r2SCAN gives CaAg$_3$In$_2$ (Cmcm, No. 63) an energy above hull of 111 meV/atom, a cohesive energy of 2.77 eV/atom, a states at Fermi level of 0.46 per eV per atom, an unenhanced Sommerfeld coefficient of 6.54 mJ/(mol K²) and a density of 7.13 g/cm³. r2SCAN gives BaAgF$_4$ (Cmcm, No. 63) an energy above hull of 64 meV/atom, a cohesive energy of 4.10 eV/atom, a states at Fermi level of 0.26 per eV per atom, an unenhanced Sommerfeld coefficient of 3.60 mJ/(mol K²) and a density of 5.26 g/cm³. r2SCAN predicts that Sr$_2$AgAu$_4$Ge$_3$ (P$\bar{4}$m2, No. 115) has an energy above hull of 19 meV/atom, a cohesive energy of 3.67 eV/atom, a states at Fermi level of 0.34 per eV per atom, an unenhanced Sommerfeld coefficient of 7.9 mJ/(mol K²), a density of 9.81 g/cm³ and a formation energy with spin-orbit coupling of -0.504 eV/atom. PBEsol+DMFT predicts that Ru2AuAl3 (Cmmm) has an electronic heat capacity coefficient γ of 2.736 mJ/(mol K²). PBEsol+DMFT gives Cr$_2$Ta$_2$C$_3$ (C2/m, No. 12) an electronic heat capacity coefficient γ of 9.695 mJ/(mol K²). r²SCAN, harmonic gives Mg$_3$Ga (Pm$\bar{3}$m, No. 221) a ratio of the lowest phonon gap's upper edge to its lower (1 if there is no gap) by r2SCAN of 1, a zero-point energy by r2SCAN of 31.3 meV per atom and a vibrational entropy at 298 K by r2SCAN of 133.6 J/(mol K). PBEsol+DMFT predicts that PtNi (R$\bar{3}$m, No. 166) has an electronic heat capacity coefficient γ of 24.30 mJ/(mol K²). Measurements on Pt0.5Ni0.5 (alloy, disordered fcc, Fm-3m) find a Sommerfeld coefficient of 12.81 mJ/(mol K²) (polycrystal, disordered, low-temperature specific heat). r²SCAN+U predicts that CdCrF$_6$ (R$\bar{3}$, No. 148) has an isochoric heat capacity (50 K) of 40.0 J/(mol K), an isochoric heat capacity (100 K) of 84.0 J/(mol K), an isochoric heat capacity (200 K) of 140.0 J/(mol K), an isochoric heat capacity (298 K) of 165.6 J/(mol K), an isochoric heat capacity (600 K) of 189.6 J/(mol K) and an isochoric heat capacity (1000 K) of 196.0 J/(mol K). r2SCAN gives AuOF (R-3) an isochoric heat capacity (50 K) of 17.7 J/(mol K), an isochoric heat capacity (100 K) of 31.8 J/(mol K), an isochoric heat capacity (200 K) of 48.3 J/(mol K), an isochoric heat capacity (298 K) of 58.5 J/(mol K), an isochoric heat capacity (600 K) of 69.6 J/(mol K) and an isochoric heat capacity (1000 K) of 72.9 J/(mol K). r2SCAN gives Ca6Zn2Sn (Immm) an energy above hull of 26 meV/atom, a cohesive energy of 2.42 eV/atom, a states at Fermi level of 0.51 per eV per atom, an unenhanced Sommerfeld coefficient of 10.71 mJ/(mol K²), a density of 2.94 g/cm³ and a formation energy with spin-orbit coupling of -0.344 eV/atom. r2SCAN predicts that Mg$_6$PdAg$_3$ (P2$_1$/m, No. 11) has an energy above hull of 23 meV/atom, a cohesive energy of 2.57 eV/atom, a states at Fermi level of 0.28 per eV per atom, an unenhanced Sommerfeld coefficient of 6.6 mJ/(mol K²) and a density of 5.27 g/cm³. PBEsol+DMFT predicts that ScZrNi$_2$ (Cmmm, No. 65) has an electronic heat capacity coefficient γ of 10.500 mJ/(mol K²). r²SCAN+rVV10 gives La$_4$SiTe$_2$Se (P2/m, No. 10) an energy above hull of 1 meV/atom, a cohesive energy of 5.44 eV/atom, a states at Fermi level of 0.44 per eV per atom, an unenhanced Sommerfeld coefficient of 8.40 mJ/(mol K²), a density of 6.03 g/cm³ and a formation energy with spin-orbit coupling of -1.755 eV/atom. PET-OMAD-S (machine-learned potential) predicts that anti-K2NiF4-type Ca$_4$P$_2$O has a lowest optical phonon at the zone centre (negative if imaginary) of 103.3 cm⁻¹, a mean linear thermal expansion coefficient at 300 K of 16.23 10⁻⁶/K, a thermal expansion coefficient across the c axis at 300 K of 11.57 10⁻⁶/K, a thermal expansion coefficient along the c axis at 300 K of 25.56 10⁻⁶/K, a mean Grüneisen parameter at 300 K of 1.746 and a heat capacity at constant pressure at 300 K of 162.12 J/(mol K). PET-OMAD-S (machine-learned potential) predicts that Mg$_3$CdO$_4$ (Pmmm, No. 47) has a lowest optical phonon at the zone centre (negative if imaginary) of 107.5 cm⁻¹, a mean linear thermal expansion coefficient at 300 K of 11.57 10⁻⁶/K, a mean Grüneisen parameter at 300 K of 1.655, a heat capacity at constant pressure at 300 K of 164.24 J/(mol K) and an entropy at 298.15 K of 151.84 J/(mol K). r2SCAN gives lithium scandium pyrophosphate (LiScP2O7) (P2$_1$, No. 4) a vibrational entropy (50 K) of 9 J/(mol K), a vibrational entropy (100 K) of 36 J/(mol K), a vibrational entropy (200 K) of 104 J/(mol K), a vibrational entropy (298 K) of 166 J/(mol K), a vibrational entropy (600 K) of 311 J/(mol K) and a vibrational entropy (1000 K) of 438 J/(mol K). r²SCAN+rVV10 gives MnSbSe$_4$ (P2/m, No. 10) an isochoric heat capacity (50 K) of 52.8 J/(mol K), an isochoric heat capacity (100 K) of 105.0 J/(mol K), an isochoric heat capacity (200 K) of 135.6 J/(mol K), an isochoric heat capacity (298 K) of 142.8 J/(mol K), an isochoric heat capacity (600 K) of 148.2 J/(mol K) and an isochoric heat capacity (1000 K) of 148.8 J/(mol K). r2SCAN gives Cu2(OH)3Cl (Pnma) an isochoric heat capacity (50 K) of 27.0 J/(mol K), an isochoric heat capacity (100 K) of 63.9 J/(mol K), an isochoric heat capacity (200 K) of 111.6 J/(mol K), an isochoric heat capacity (298 K) of 140.4 J/(mol K), an isochoric heat capacity (600 K) of 178.2 J/(mol K) and an isochoric heat capacity (1000 K) of 195.3 J/(mol K). a learned potential, harmonic, at constant volume, without any electrons' part, on a structure that the potential relaxed and DFT didn't gives La$_2$NiTiO$_6$ (P$\bar{1}$, No. 2) a harmonic heat capacity at 298 K by a learned potential of 198 J/(mol K). r2SCAN predicts that HfSH$_2$ (R3m, No. 160) has a lowest optical phonon at the zone centre (negative if imaginary) of 250.6 cm⁻¹, a mean linear thermal expansion coefficient at 300 K of 6.580 10⁻⁶/K, a thermal expansion coefficient across the c axis at 300 K of 6.641 10⁻⁶/K, a thermal expansion coefficient along the c axis at 300 K of 6.456 10⁻⁶/K, a mean Grüneisen parameter at 300 K of 1.269 and a heat capacity at constant pressure at 300 K of 53.80 J/(mol K). r²SCAN+rVV10 gives tantalum tetratelluride (TaTe4) (P4/mcc, No. 124) an energy above hull of 17 meV/atom, a cohesive energy of 3.95 eV/atom, a states at Fermi level of 0.28 per eV per atom, an unenhanced Sommerfeld coefficient of 3.25 mJ/(mol K²), a density of 7.80 g/cm³ and a formation energy with spin-orbit coupling of -0.273 eV/atom. PBEsol+DMFT gives In$_4$Co$_4$BiSb$_3$ (P$\bar{4}$3m, No. 215) (uniaxially strained by +1% along [110]) an electronic heat capacity coefficient γ of 16.60 mJ/(mol K²). r2SCAN gives Ca$_2$Cu$_6$P$_5$ (I4/mmm, No. 139) a superconducting gap of 0.10 meV, a gap spread of 210 %, a London penetration depth of 79 nm, a coherence length of 760 nm, a Sommerfeld coefficient with phonon enhancement of 8.0 mJ/(K² mol of formula units) and a states of both spins at Fermi level of 0.17 per eV per atom. Experiment gives it a Sommerfeld coefficient of 5.64 mJ/(mol K²) (from 1.8 to 10 K, from the heat capacity, on a polycrystal). r²SCAN+rVV10 gives Cs$_3$Y$_2$HfS$_6$ (C2/m, No. 12) an energy above hull of 50 meV/atom, a cohesive energy of 5.01 eV/atom, a states at Fermi level of 0.31 per eV per atom, an unenhanced Sommerfeld coefficient of 8.8 mJ/(mol K²), a density of 4.85 g/cm³ and a formation energy with spin-orbit coupling of -1.994 eV/atom. r2SCAN predicts that Ba$_2$ZnO$_3$ (C2/c, No. 15) has a vibrational entropy (50 K) of 19.8 J/(mol K), a vibrational entropy (100 K) of 60.0 J/(mol K), a vibrational entropy (200 K) of 129.0 J/(mol K), a vibrational entropy (298 K) of 178.8 J/(mol K), a vibrational entropy (600 K) of 276.6 J/(mol K) and a vibrational entropy (1000 K) of 351.6 J/(mol K). r2SCAN gives Sc$_2$Se (Pnma, No. 62) an energy above hull of 25 meV/atom, a cohesive energy of 4.73 eV/atom, a states at Fermi level of 0.72 per eV per atom, an unenhanced Sommerfeld coefficient of 5.10 mJ/(mol K²) and a density of 4.55 g/cm³. r²SCAN+U gives MgNi$_2$O$_4$ (I4$_1$/amd, No. 141) an isochoric heat capacity (50 K) of 7.7 J/(mol K), an isochoric heat capacity (100 K) of 36.4 J/(mol K), an isochoric heat capacity (200 K) of 93.8 J/(mol K), an isochoric heat capacity (298 K) of 126.7 J/(mol K), an isochoric heat capacity (600 K) of 160.3 J/(mol K) and an isochoric heat capacity (1000 K) of 169.4 J/(mol K). r2SCAN gives Na$_2$MgSiO$_4$ (Pna2$_1$, No. 33) an isochoric heat capacity (50 K) of 21.6 J/(mol K), an isochoric heat capacity (100 K) of 60.8 J/(mol K), an isochoric heat capacity (200 K) of 114.4 J/(mol K), an isochoric heat capacity (298 K) of 144.0 J/(mol K), an isochoric heat capacity (600 K) of 180.0 J/(mol K) and an isochoric heat capacity (1000 K) of 192.0 J/(mol K). r2SCAN gives Mn$_4$Co$_8$Ga$_3$Ge (R$\bar{3}$m, No. 166) an energy above hull of 1 meV/atom, a cohesive energy of 4.18 eV/atom, a states at Fermi level of 0.53 per eV per atom, an unenhanced Sommerfeld coefficient of 20.0 mJ/(mol K²) and a density of 8.83 g/cm³. PBEsol+DMFT gives RuPt (P4/mmm, No. 123) an electronic heat capacity coefficient γ of 7.434 mJ/(mol K²). r2SCAN gives FeB-type YNi an isochoric heat capacity (50 K) of 19.2 J/(mol K), an isochoric heat capacity (100 K) of 37.6 J/(mol K), an isochoric heat capacity (200 K) of 46.2 J/(mol K), an isochoric heat capacity (298 K) of 48.2 J/(mol K), an isochoric heat capacity (600 K) of 49.4 J/(mol K) and an isochoric heat capacity (1000 K) of 49.8 J/(mol K). r²SCAN+rVV10 predicts that BaSnSb (P4/nmm) has an energy above hull of 100 meV/atom, a cohesive energy of 3.56 eV/atom, a states at Fermi level of 0.43 per eV per atom, an unenhanced Sommerfeld coefficient of 3.03 mJ/(mol K²), a density of 5.45 g/cm³ and a formation energy with spin-orbit coupling of -0.742 eV/atom.